Crystal  Symmetry  Case  Method  Remark  Heat of formation [eV atom⁻¹]  observed
WMo2Te6  P3m1  -  r²SCAN+rVV10  -  -0.22  -
Na2SrCaSb2  P-4m2  2 + 2 superlattice  DFT (r2SCAN)  -  -0.96  -
VPd5Zn  P4/mmm  -  SG4  -  -0.24  -
BiSbGeO5  Cm  -  SCAN  doubtful: it includes the strain energy of another functional's geometry  -1.51  -
La2Pd3PtGe4  P-4m2  -  DFT (r2SCAN)  -  -0.91  -
Mg2Cd2S3Te  Cmmm  -  MS-PBEl  -  -0.78  -
Pd2NiSi  Cmcm  -  DFT (r2SCAN)  -  -0.44  -
Sr2CoMoO6  P2_1/c  -  r²SCAN+U  -  -2.50  Sr2CoMoO6 (I4/m): formation enthalpy = -2423 kJ/mol, or -2.511 eV/atom (powder, 298.15 K, drop solution calorimetry)
Rb2Cd3In  Pmma  -  DFT (r2SCAN)  -  -0.11  -
C12H18Cd2Cl4N6Se2  P-1  -  PET-OMat-S+D3(BJ) (machine-learned potential)  -  -0.28  -
PbTaSe2  P-6m2  -  optB88-vdW  -  -0.67  -
In2GaAl3As6  P-4m2  -  DFT-LDA  -  -0.36  -
Ni2InBi3  Amm2  -  DFT (PBEsol)  -  0.07  -
AlIn2GaO6  P-6m2  -  WC  doubtful: it includes the strain energy of another functional's geometry  -2.04  -
Zr2AlSi2  Immm  -  DFT (r2SCAN)  -  -0.79  -
Mn3Pd7  C2/m  -  r²SCAN+rVV10  -  -0.41  -